Simulation summary

[AM05] SrPd4O8 [R-3m], +3% biaxial strain in the (0001) plane (remark: doubtful: the average over energy may be far from the value at the Fermi level itself, and can even change the other way): N(E) within ~0.4 eV of E_F = 0.744 states/eV per atom
[r2SCAN meta-GGA] CoGeMn₂ [Imm2], at 300 K (remark: metallic, and in good metals electrons carry most of the heat; the lattice part leaves out scattering by electrons, so may be too high): κ_ph = 6.4 W m⁻¹ K⁻¹, isotope-pure lattice thermal conductivity (LTC) = 6.5 W m⁻¹ K⁻¹, lattice thermal conductivity of a polycrystal with 100 nm grains = 5.6 W m⁻¹ K⁻¹, lattice thermal diffusivity (D_lat) = 2.2 mm²/s, C_V per unit volume = 2.96 MJ/(m³ K), specific-heat-weighted anharmonic phonon linewidth in percent of frequency = 1.7
[r²SCAN+U] RbLi2CeBr6 [R-3]: EFG tensor eigenvalue V_zz for Rb = -3.28 ×10²¹ V/m², electric field gradient asymmetry η at the rubidium nucleus = 0.00, magnitude of the Rb quadrupole coupling constant = 10.6 MHz, position of the highest-frequency peak in the rubidium NQR spectrum = 5.30 MHz, EFG tensor eigenvalue V_zz for Li = 0.00 ×10²¹ V/m², EFG tensor eigenvalue V_zz for Br = 3.40 ×10²¹ V/m²
[r2SCAN meta-GGA] CmSiS3 [P21/c]: calculated minimum direct band gap = 2.17 eV
[MACE-MPA-0 (machine-learned potential)] Ag₂Ca₃Ge [P4/mmm]: incompressibility = 36 GPa
[r2SCAN meta-GGA] Co3Pt2Ni3 [P-4m2], Fe substituting for Co (next to 2 Co, 6 Ni and 4 Pt), 1 in 12 (remark: doubtful: it includes the strain energy of another functional's geometry): substitution energy E_sub = -0.40 eV
[r²SCAN+rVV10] C₃ClO₃Tc [I-43m]: atomic volume = 16.2 Å³/atom
[r²SCAN+rVV10] AgCl₆Cs₂Ru [P-3m1]: m_e* (DOS) = 1.2 m₀, conduction-band effective DOS at room temperature = 3.4e+19 per cm³, energy offset of the next same-spin conduction band = 1.64 eV, E_CBM(opposite spin) − E_CBM = 1.22 eV, hole effective mass = 3.2 m₀, density of states effective mass of holes = 3.4 m₀
[r²SCAN with HSE06 band edges] 2H-silver aluminate, C at the O position (CO): number of unpaired electrons per defect of charge +1 = 3, number of unpaired electrons per defect of charge 0 = 2, number of unpaired electrons per defect of charge -1 = 1
[r2SCAN meta-GGA] Al₃BaGe₃ [Pm-3n]: minimum Al–Ge interatomic distance = 2.49 Å, minimum Ba–Al interatomic distance = 3.94 Å
[HSE06 hybrid DFT] AgCa₂Si [Fm-3m]: atomic volume = 24.0 Å³/atom
[the RPA on the volume (on r²SCAN's orbitals)] AuGa [Pnma]: RPA equilibrium volume = 17.45 Å³/atom [measured: volume 17.14 Å³/atom (diffraction)]